DFT results

Formula & Space group & Functional & Bulk modulus B [GPa] & experimental value \\
\hline
AuGaBrI3 & P1 & r2SCAN+D3(BJ) & 10 & - \\
tetragonal CaRhAs & No. 139 & r2SCAN & 81 & - \\
tetragonal CuZn2AlS4 & No. 121 & r2SCAN & 83 & - \\
orthorhombic VMn3Ir4 & No. 47 & r2SCAN & 234 & - \\
monoclinic K2AcScSe4 & No. 10 & PBEsol & 37 & - \\
monoclinic C6H6N2O4S & No. 4 & r2SCAN+rVV10 & 16 & - \\
hexagonal MgS & No. 186 & r2SCAN & 60 & MgS (Fm-3m): bulk modulus 78.9 GPa \\
orthorhombic Ba2(CO3)F2 & No. 60 & r2SCAN & 60 & - \\
rhombohedral Hf2TiSnB4 & No. 166 & PBEsol & 190 & - \\
tetragonal NaAlI4 & No. 82 & HSE06 & 3 & - \\
hexagonal Nd3NiGaSe7 & No. 173 & r2SCAN & 52 & - \\
orthorhombic Pt5Ag3 & No. 65 & EAM (force field) & 224 & - \\
monoclinic ScCuSeS & No. 8 & PBEsol & 88 & - \\
hexagonal Ti3GaN2 & No. 194 & PBEsol & 196 & - \\
O'3-NaNiO2 & - & rVV10, Reuss's bound, as under hydrostatic pressure & 112 & bulk modulus 119.6 GPa (monoclinic Jahn-Teller distorted layered, 290 K, high-pressure neutron powder diffraction) \\
orthorhombic NiTi11O24 & No. 47 & r2SCAN+U & 233 & - \\